[r2SCAN meta-GGA] Y2Rh5InGe2 (space group P4/mbm, tetragonal): electrons per atom (filled shells, In 5p) = 2.2, band centre from the Fermi level (filled shells, In 5p) = -3.04 eV, electrons per atom (filled shells, Ge 4s) = 1.3, band centre from the Fermi level (filled shells, Ge 4s) = -10.20 eV, electrons per atom (filled shells, Ge 4p) = 2.7, band centre from the Fermi level (filled shells, Ge 4p) = -4.47 eV
[r2SCAN shifted to the HSE06 gap] ScTaRh2Bi2 (space group Pmn21, orthorhombic): theoretical onset above band gap = 0.19 eV, onset of direct absorption at 10 per μm = 1.75 eV, direct absorption at 589 nm = 19 per μm, efficiency of an ideal solar cell 0.5 μm thick by direct absorption = 27.0 %
[r2SCAN+rVV10 shifted to the HSE06 gap] CsAlPo2 (space group C2/c, monoclinic): theoretical onset above band gap = 0.29 eV, onset of direct absorption at 10 per μm = 2.89 eV, direct absorption at 589 nm = 0.00 per μm, efficiency of an ideal solar cell 0.5 μm thick by direct absorption = 10.5 %
[r2SCAN meta-GGA] Ba2ZnSn2 (space group C2/m): states at the Fermi level per eV per atom of its element (Ba 5d) = 0.71, states at the Fermi level per eV per atom of its element (Zn 3d) = 0.005, states at the Fermi level per eV per atom of its element (Sn 5s) = 0.024, states at the Fermi level per eV per atom of its element (Sn 5p) = 0.27
[r2SCAN+U] NaGaW2O8 (space group C2/c, monoclinic), temperature: 300: lattice thermal conductivity in its best direction at 300 K by the Boltzmann equation in r2SCAN+U = 7.38 W/(m K), mean lattice thermal conductivity with one isotope of each element at 300 K by the Boltzmann equation in r2SCAN+U = 4.53 W/(m K), share of the heat-carrying phonons' scattering that is by four-phonon collisions at 300 K by the Boltzmann equation in r2SCAN+U = 4.5 %, free path beyond which half of the heat is carried at 300 K by the Boltzmann equation in r2SCAN+U = 28.4 nm, lattice thermal conductivity along a at 300 K by the Boltzmann equation in r2SCAN+U = 3.69 W/(m K), lattice thermal conductivity along b at 300 K by the Boltzmann equation in r2SCAN+U = 2.50 W/(m K)
[r2SCAN+rVV10] film of Rh(001) on molybdite-structured MoO3(100) (remark: this method failed a lab check: a work of adhesion's change between two substrates): work of separation = 1.20 J/m², work of adhesion (at most twice the metal's surface energy) = 1.20 J/m², contact angle = 128 degrees
[HSE06 hybrid DFT] HgCdO2 (space group C2/m, monoclinic): theoretical least direct gap = 1.96 eV, theoretical band gap with spin-orbit coupling = 1.98 eV
[r2SCAN meta-GGA] BaAg3 (space group R-3m, rhombohedral): permittivity at 633 nm (ε1) = -7.2, permittivity at 633 nm (ε2) = 7.3
[r2SCAN meta-GGA] Sr2MgTcO6 (space group Fm-3m, cubic): Curie temperature = 304 K, mean field temperature = 395 K, Curie Weiss temperature = 395 K, magnon bandwidth = 284 meV
[HSE06 hybrid DFT] Al(H2PO2)3 (space group C2/c, monoclinic): theoretical band gap = 7.39 eV
[r2SCAN+rVV10] Sb(BO3)(TeO3) (space group P-1): volume = 12.9 Å³ per atom
[revTPSS] half-Heusler MnNiSb (space group F-43m, cubic): spin moment of Mn = 3.62 μB, spin moment of Ni = 0.27 μB; vs measured: ordered moment = 3.85 μB (half-Heusler, for Mn, spin moment only, XMCD sum rules), ordered moment = 0.19 μB (for Ni, at 15 K, by polarised neutron scattering)